r2SCAN+U gives Sr3Mn3W2O12 in P1, triclinic a magnetic moment per atom of 0.00 Bohr magnetons per atom.

r²SCAN predicts that CaNi2Zn3 in P6/mmm, hexagonal has a V/N of 15.4 A^3/atom.

rSCAN predicts that Ga2AlN3 in P-3m1, trigonal has a calculated bandgap energy of 2.27 eV. Measurements on Ga2AlN3 (alloy, P63mc) find a band gap of 4.09 eV (film, photoluminescence peak).

GFN1-xTB (tight binding) predicts that 3C-SiC in F-43m, cubic (under uniaxial strain of -2% in the [110] direction) has a calculated lowest direct band-gap energy E_dir of 3.725 eV. As measured, unstrained SiC (cubic, F-43m) has a smallest direct gap of 6.0 eV (300 K).

PBEsol predicts that hexagonal close-packed Ag (at 1.5 GPa) has a basal-plane ρλ of 7.875 10⁻¹⁶ Ω m² and a (ρλ)_c of 8.696 10⁻¹⁶ Ω m².

PET-MAD-S 1.6+D3(BJ) (machine-learned potential) gives a freestanding sheet of MoAsBr in R3m, rhombohedral (4-layer stack) an energy of cleavage of 0.57 J m⁻².

r²SCAN predicts that Li5AuO4 in C2/m, monoclinic has a magnetic moment per atom of 0.00 Bohr magnetons per atom.

PBE gives Ca2BeSi3N6 in P1 a magnetic moment per atom of 0.00 Bohr magnetons per atom.

r²SCAN gives Li2ScPS in P-3m1, trigonal a magnetic moment per atom of 0.00 Bohr magnetons per atom.

PBEsol gives InB2N3 in Cmc2_1, orthorhombic (remark: doubtful) an electron effective mass of 0.84 mₑ.

r2SCAN+D4 predicts that TeSe2 in P-3m1, trigonal has a crystal density of 5.71 g/cm³ and an E_hull (compound itself excluded from the hull) of 18 meV atom⁻¹.

r2SCAN+rVV10 gives RbPbBr3 in Pnma an E_hull (compound itself excluded from the hull) of 2 meV atom⁻¹.

rev-vdW-DF2 gives CuSn2P2 in R-3m, rhombohedral a crystal density of 5.73 g/cm³, an E_hull (compound itself excluded from the hull) of 146 meV atom⁻¹ and an electronic DOS g(E_F) of 0.33 per eV per atom.

r2SCAN+rVV10 predicts that Rb2ZrS3 in Cmcm, orthorhombic has a calculated lowest direct bandgap of 2.04 eV.

PET-OMAD-S (machine-learned potential) predicts that LiMg2Pt in Fm-3m, cubic (-0.5% equibiaxial strain in (001)) has a minimum optical phonon frequency ω_min at the Γ point (imaginary modes negative) of 159.0 cm⁻¹.

SCAN predicts that Ag2PtCl6 in Fm-3m, cubic has an orientationally averaged effective hole mass (harmonic average) of 1.714 mₑ.

LDA gives a freestanding sheet of TiS2 in P-3m1, trigonal (1 ML) an energy of cleavage of 0.40 J m⁻².

r2SCAN, at 300 K with vibrations gives Ag2GeO3 in P2_12_12_1, orthorhombic a mean atomic volume at room temperature (r²SCAN, lattice vibrations included) of 14.49 A^3/atom.

PBE gives La2Y2Sc2O9 in C2/m, monoclinic a crystal density of 5.42 g/cm³, an E_hull (compound itself excluded from the hull) of 82 meV atom⁻¹ and a cohesive energy per atom of 7.00 eV/atom.

a learned potential, on a structure that the potential relaxed and DFT didn't gives BaNbN2 in P4/nmm, tetragonal a mean atomic volume of the structure optimised with a machine-learned potential and not with DFT of 16.82 A^3/atom, a formation energy from a machine-learning potential on its own relaxed structure without DFT relaxation of -1.029 eV/atom and a MLP-predicted formation energy with respect to competing phases for a structure relaxed by the MLP only, without DFT of 140 meV atom⁻¹.

r²SCAN gives CsBaF3 in R-3, rhombohedral a crystal density of 4.14 g/cm³, an E_hull (compound itself excluded from the hull) of 79 meV atom⁻¹ and a cohesive energy per atom of 4.65 eV/atom.

r²SCAN gives B2 GaRu in Pm-3m, cubic a V/N of 13.5 A^3/atom. Experiment gives GaRu (Pm-3m) a volume of 13.64 Å³/atom (diffraction).

r²SCAN gives MnPd3N in Pm-3m, cubic (remark: the magnetic order is undecided) a magnetic moment per atom of 0.00 Bohr magnetons per atom.

PBE gives UIr2 in Fd-3m a crystal density of 19.39 g/cm³, an E_hull (compound itself excluded from the hull) of 42 meV atom⁻¹, a cohesive energy per atom of 7.54 eV/atom and an electronic DOS g(E_F) of 1.52 per eV per atom. Experiment gives it a density of 19.62 g/cm³ (MgCu2 type (C15), 293 K, X-ray powder diffraction).